First-principles data

Formula & Symmetry & Case & experiment & Method & Remark & Magnetization M [μ_B/atom] \\
\hline
Fe$_{3}$Rh$_{4}$Ge & No. 123 & - & - & DFT-r2SCAN & the magnetic order is undecided & 0.49 \\
AgMn$_{7}$O$_{12}$ & No. 204 & - & - & r²SCAN+U & - & 1.30 \\
CeRhAl & No. 62 & - & - & DFT-r2SCAN & - & 0.23 \\
AlB2-type BeB$_{2}$ & - & - & - & DFT-r2SCAN & - & 0.00 \\
MgTa$_{3}$Fe$_{8}$ & No. 156 & - & - & DFT-r2SCAN & - & 1.28 \\
CuZrO$_{3}$ & No. 7 & - & - & DFT-r2SCAN & - & 0.00 \\
CaThMn$_{4}$Ge$_{4}$ & No. 65 & - & - & DFT-r2SCAN & - & 0.00 \\
Ti2CoGa3 & P63/mmc & (10-10) surface, 4.3 Å film & - & HISS & - & 0.79 \\
CsRh4Pd4Zn2As4 & P4/mmm & - & - & optB86b-vdW & - & 0.00 \\
beta-Fe$_{2}$O$_{3}$ & - & - & Fe2O3 (γ): saturation moment per atom 0.48 μB (0 K) & r²SCAN+U & - & 0.00 \\
Mg2 N1 Pb1 & R3̄m & - & - & DFT-r2SCAN & - & 0.00 \\
FeCu3C6N6 & P-31m & -1.5% biaxial strain in the (11-20) plane, other dimensions held & - & DFT-PBEsol & - & 0.06 \\
Fe$_{2}$VTe$_{3}$ & No. 11 & - & - & r²SCAN+rVV10 & - & 0.00 \\
LaRhGa$_{4}$Ge$_{2}$ & No. 123 & - & - & DFT-r2SCAN & - & 0.00 \\
Ni15CuSb4 & P4/mmm & - & - & DFT-r2SCAN & - & 0.06 \\
SrSc$_{2}$Te$_{4}$ & No. 62 & - & - & DFT-r2SCAN & - & 0.00 \\
Yb$_{2}$Ru$_{2}$O$_{7}$ pyrochlore & - & - & - & DFT-r2SCAN & - & 0.00 \\
ZrMnNiAl$_{5}$ & No. 107 & - & - & DFT-r2SCAN & - & 0.40 \\
BaCo$_{4}$InO$_{7}$ & No. 1 & - & - & r²SCAN+U & - & 0.00 \\
Ba$_{2}$Sn$_{2}$Bi & No. 71 & - & - & DFT-r2SCAN & - & 0.00 \\
Cs$_{3}$Bi$_{2}$NbV$_{2}$O$_{12}$ & No. 9 & - & - & DFT-r2SCAN & - & 0.00 \\
Mn$_{22}$GeC$_{6}$ & No. 2 & - & - & DFT-r2SCAN & - & 0.00 \\
MnScCr2Te6 & P-31m & - & - & r²SCANh & the magnetic order is undecided & 1.04 \\
CrBr3 & R-3 & - & saturation moment per atom 0.769 μB (rhombohedral layered, single crystal, 2 K, SQUID magnetometry) & vdW-DF-cx & - & 0.75 \\